Task: estimate the r2SCAN result for trigonal Ca3La2Mg4 (P-3m1, #164).
Answer: volume dependence of the magnetic moment, ∂ln m/∂ln V -2.92 and incompressibility K 27.9 GPa

Q: What does r2SCAN give for tetragonal MgTi2V (P4/mmm, #123)?
A: The volume dependence of the magnetic moment, ∂ln m/∂ln V is 1.45 and the incompressibility K is 81.7 GPa.

Q: What does r2SCAN give for orthorhombic Ge8Mn11 (Pnma, #62)?
A: The volume dependence of the magnetic moment, ∂ln m/∂ln V is 1.05 and the incompressibility K is 85.1 GPa.

Task: estimate the r2SCAN result for hexagonal S8Ta5 (P63/mmc, #194).
Answer: volume dependence of the magnetic moment, ∂ln m/∂ln V 2.66 and incompressibility K 101 GPa

Q: What does r2SCAN give for tetragonal CoMoTi6 (I4/mmm, #139)?
A: The volume dependence of the magnetic moment, ∂ln m/∂ln V is 3.22 and the incompressibility K is 117 GPa.

Q: What does r2SCAN give for GaV4S8 (F-43m)?
A: The volume dependence of the magnetic moment, ∂ln m/∂ln V is 0.31 and the incompressibility K is 81.3 GPa.
Measurements on it find a bulk modulus of 116.3 GPa (single crystal, 295 K, single-crystal synchrotron X-ray diffraction in a diamond anvil cell).

Q: What does r2SCAN give for hexagonal CoPd5 (P-62m, #189)?
A: The volume dependence of the magnetic moment, ∂ln m/∂ln V is 0.00 and the incompressibility K is 182 GPa.

Task: estimate the r2SCAN result for orthorhombic PdY3Zn3 (Imm2, #44).
Answer: volume dependence of the magnetic moment, ∂ln m/∂ln V -1.16 and incompressibility K 68.0 GPa

Task: estimate the r2SCAN result for tetragonal B4Co4Y (P42/n, #86).
Answer: volume dependence of the magnetic moment, ∂ln m/∂ln V 15.9 and incompressibility K 221 GPa

Q: What does r2SCAN give for orthorhombic AlAu3Mn (Cmcm, #63)?
A: The volume dependence of the magnetic moment, ∂ln m/∂ln V is 0.36 and the incompressibility K is 133 GPa.

Task: estimate the r2SCAN+U result for monoclinic F7Mn6O5 (C2, #5).
Answer: volume dependence of the magnetic moment, ∂ln m/∂ln V 0.06 and incompressibility K 123 GPa

Q: What does r2SCAN give for Gd3Ni6Ga2 (Im-3m)?
A: The volume dependence of the magnetic moment, ∂ln m/∂ln V is 0.05 and the incompressibility K is 108 GPa.

Task: estimate the r2SCAN result for 4H-BaRuO3 (P63/mmc).
Answer: volume dependence of the magnetic moment, ∂ln m/∂ln V 3.24 and incompressibility K 107 GPa

Task: estimate the r2SCAN result for hexagonal S6Ta3Ti (P6322, #182).
Answer: volume dependence of the magnetic moment, ∂ln m/∂ln V 1.20 and incompressibility K 100 GPa

Q: What does r2SCAN give for monoclinic Cu3F2S2 (P21/c, #14)?
A: The volume dependence of the magnetic moment, ∂ln m/∂ln V is 0.56 and the incompressibility K is 41.0 GPa.

Q: What does r2SCAN+U give for CuMg14FeO16 (Pmmm)?
A: The volume dependence of the magnetic moment, ∂ln m/∂ln V is 0.35 and the incompressibility K is 167 GPa.

Q: What does r2SCAN give for rhombohedral B2Fe7Y3 (R-3m, #166)?
A: The volume dependence of the magnetic moment, ∂ln m/∂ln V is 0.95 and the incompressibility K is 117 GPa.

Task: estimate the r2SCAN result for monoclinic Co2Mg3Sm4 (P2/m, #10) (remark: 4f moments left out).
Answer: volume dependence of the magnetic moment, ∂ln m/∂ln V 1.11 and incompressibility K 42.8 GPa

Task: estimate the r2SCAN result for Sc6SiTe5 (C2/m).
Answer: volume dependence of the magnetic moment, ∂ln m/∂ln V 11.5 and incompressibility K 62.3 GPa

Task: estimate the r2SCAN result for rhombohedral Se3Ti2 (R-3c, #167).
Answer: volume dependence of the magnetic moment, ∂ln m/∂ln V 0.40 and incompressibility K 83.4 GPa

Q: What does r2SCAN give for orthorhombic Al4FeSr (Pmma, #51)?
A: The volume dependence of the magnetic moment, ∂ln m/∂ln V is 1.21 and the incompressibility K is 54.3 GPa.

Task: estimate the r2SCAN result for orthorhombic CeLiSi2 (Pnma, #62).
Answer: volume dependence of the magnetic moment, ∂ln m/∂ln V 0.78 and incompressibility K 57.2 GPa

Q: What does r2SCAN give for Pa3As4 (I-43d)?
A: The volume dependence of the magnetic moment, ∂ln m/∂ln V is 1.64 and the incompressibility K is 106 GPa.

Q: What does r2SCAN give for tetragonal CoMnPt2 (P4/mmm, #123)?
A: The volume dependence of the magnetic moment, ∂ln m/∂ln V is 0.54 and the incompressibility K is 190 GPa.

Q: What does r2SCAN give for orthorhombic CoIrNiTi (Pmmm, #47)?
A: The volume dependence of the magnetic moment, ∂ln m/∂ln V is 1.48 and the incompressibility K is 223 GPa.

Task: estimate the r2SCAN result for tetragonal Cr2MoV3 (P4/mmm, #123).
Answer: volume dependence of the magnetic moment, ∂ln m/∂ln V 4.87 and incompressibility K 152 GPa

Q: What does r2SCAN+U give for 2H-AgNiO2 (P63/mmc)?
A: The volume dependence of the magnetic moment, ∂ln m/∂ln V is 1.12 and the incompressibility K is 148 GPa.

Q: What does r2SCAN give for CaCo2B2N (I4/mmm)?
A: The volume dependence of the magnetic moment, ∂ln m/∂ln V is 3.76 and the incompressibility K is 173 GPa.